DFT results

HfVAu₄ (No. 123), (1 0 1) surface, 6.4 Å slab
functional: r2SCAN meta-GGA
net magnetization: 0.00 μ_B/atom

SrLaAsSe (No. 160), Sr vacancy
functional: DD-RSH-CAM
transition level (2+/2−) above E_v: 0.78 eV
transition level (2+/2−) below E_c: 0.69 eV

Zr₄SiTe₂ (No. 140)
functional: r2SCAN meta-GGA
free-carrier plasma frequency: 1.80 eV
rms electron group velocity at E_F: 2.13 ×10⁵ m/s
figure of merit ρ_0λ: 36.3 ×10⁻¹⁶ Ω m²
plasma frequency along the direction where it is lowest: 1.41 eV
plasma frequency along the direction where it is highest: 2.41 eV
ρλ product along the best axis: 22.4 ×10⁻¹⁶ Ω m²

Cu₃TaTeS₃ (No. 160)
functional: r2SCAN meta-GGA
electronic contribution to the dielectric constant: 6.53
lattice contribution to the static dielectric constant: 0.30
RI: 2.55
birefringence Δn: 0.036
normal-incidence reflectivity from ε_∞: 0.191
electronic polarizability α_e: 27.3 Å³ per formula unit

TiTaNi₁₄ (No. 123)
functional: r2SCAN with spin–orbit coupling
spin magnetisation: 0.37 T

Cs₂GaF₅ (No. 62)
functional: r2SCAN+rVV10
volume: 17.8 Å^3/atom

Mg₄Pt₂GaSi (No. 187)
functional: r2SCAN meta-GGA
calculated E_gap: 0.00 eV

glassy Ge–Te–S (41 at.% Ge, 33 at.% Te and 26 at.% S)
functional: r2SCAN with HSE06's shift
remark: a learned potential made the glass; this method failed a lab check: Tauc gap, between like materials
calculated Tauc optical gap: 0.697 eV

hcp copper (No. 194)
functional: r2SCAN meta-GGA
DOS(E_F): 0.31 per eV per atom

M-type holmium orthotantalate
functional: r2SCAN meta-GGA
remark: 4f levels left out
hull distance: 0.0 meV per atom
crystallographic density D_x: 9.39 g/cm^3
formation energy E_f calculated with spin–orbit coupling (SOC): -3.573 eV per atom

iron monosilicide (No. 191)
functional: r2SCAN meta-GGA
formation enthalpy: -0.15 eV per atom
experiment: FeSi (P213): formation enthalpy = -76.9 kJ/mol (298 K)

Be₂Ge₃O₈ (No. 31), temperature: 300
functional: Boltzmann equation in r2SCAN
mean fractional phonon linewidth ⟨Γ/ω⟩ at room temperature from r²SCAN: 0.8 %
fraction of the phonon thermal conductivity carried by interband tunneling at room temperature (r2SCAN BTE): 2.00 %

chalcopyrite ZGP (No. 122)
functional: r2SCAN, at 300 K with vibrations
vibrationally corrected r²SCAN volume at room temperature: 20.06 Å^3/atom
experiment: volume = 20.05 Å³/atom (diffraction)

Er₆Pd₂Al (No. 71)
functional: r2SCAN meta-GGA
crystallographic density D_x: 9.15 g/cm^3
E_compound − E_competing phases: 13 meV per atom
DOS(E_F): 0.67 per eV per atom

CrSbS (No. 198), 300 K
functional: r2SCAN meta-GGA
median mean free path of heat carriers: 120 nm
median speed of heat-carrying phonons: 2.7 km/s
median heat-carrier lifetime: 40 ps

CsBa₄SrTa₃Nb₃O₁₈ (No. 25)
functional: r2SCAN meta-GGA
formation enthalpy: -3.07 eV per atom

Rb2MoS4 (Pnma), (001) surface, ending in Rb over 2 S, from the bulk band edges
functional: HSE06 hybrid DFT
surface EA: 3.18 eV

Cu₂GeSeS₂ (No. 44), (1 0 1) surface, terminated by 2 Cu, with Ge beneath and, on the other side, SeS₂-terminated, with Ge beneath
functional: r2SCAN meta-GGA
average surface formation energy: 0.40 J m⁻²
mean direction-averaged surface stress (tensile positive): 0.5 N/m

CsAu(N₃)₄ (No. 15)
functional: r2SCAN meta-GGA
V_zz at the Cs nucleus: 4.41 ×10²¹ V/m²
asymmetry parameter of the electric field gradient at Cs: 0.28
modulus of the cesium nuclear quadrupole coupling e²Qq/h: 0.366 MHz
frequency of the uppermost Cs NQR line: 0.078 MHz

La₂CuS₄ (No. 14)
functional: r2SCAN shifted to the HSE06 gap
refractive index at 589 nm normal to the bc plane: 2.86
refractive index along the c axis at 589 nm: 2.91
RI at 589 nm (along b): 2.92

Ti₃CH₂ (No. 160)
functional: r2SCAN meta-GGA
formation enthalpy: -0.64 eV per atom

SmCuGa3 (I4mm)
functional: r2SCAN meta-GGA
formation enthalpy: -0.58 eV per atom

MgMnGe (No. 129)
functional: r2SCAN meta-GGA
a-axis thermal pressure coefficient at room temperature: 3.1 MPa/K
b-axis thermal pressure coefficient at room temperature: 3.1 MPa/K
c-axis thermal pressure coefficient at room temperature: 3.5 MPa/K

Sr₂VO₄Cl (No. 57)
functional: r2SCAN meta-GGA
hull distance: 0.0 meV per atom
cohesion energy: 5.74 eV per atom
crystallographic density D_x: 3.83 g/cm^3

KAlSeTe (I212121)
functional: r2SCAN meta-GGA
hole conductivity effective mass (directional harmonic mean): 0.669 m0
Hill shear modulus: 9.72 GPa
VRH Young's modulus: 25.79 GPa
Voigt-Reuss-Hill Poisson ratio ν_VRH: 0.326
polycrystalline P-wave velocity: 3.300 km/s
v_t (polycrystal): 1.676 km/s

ZnNiTcO₄ (No. 1)
functional: r2SCAN+U shifted to the HSE06 gap
RI at 589 nm (along b): 2.30
refractive index approximately perpendicular to (001) at a wavelength of 589 nm: 2.51
index of refraction for a-polarized light (589 nm): 2.69

C6H8Cl2N2Pd (P2/c), +2% biaxial strain in the (010) plane
functional: r2SCAN+rVV10
volume: 11.6 Å^3/atom
experiment: unstrained C6H8Cl2N2Pd (P2/c): volume = 11.60 Å³/atom (296 K, diffraction)

Mg₂NiAg (No. 123)
functional: r2SCAN meta-GGA
imaginary part of the dielectric constant due to interband transitions at 3 eV: 8.9
imaginary part of the dielectric constant due to interband transitions at 5 eV: 3.7

SnGeCl₄ (No. 12)
functional: r2SCAN+rVV10
average electron effective mass: 0.64 m0

Ti₄V₃Co₅ (No. 38)
functional: r2SCAN meta-GGA
DOS(E_F): 0.94 per eV per atom

RbNb(AsO4)2 (C2/m)
functional: r2SCAN meta-GGA
modulus of the niobium nuclear quadrupole coupling e²Qq/h: 26.6 MHz
frequency of the uppermost Nb NQR line: 4.11 MHz
V_zz at the As nucleus: -12.7 ×10²¹ V/m²
asymmetry parameter of the electric field gradient at As: 0.17
modulus of the arsenic nuclear quadrupole coupling e²Qq/h: 95.7 MHz
frequency of the uppermost As NQR line: 48.1 MHz

Pd5AuBi4 (I4)
functional: r2SCAN meta-GGA
imaginary part of the dielectric constant due to interband transitions at 3 eV: 12
imaginary part of the dielectric constant due to interband transitions at 5 eV: 5.2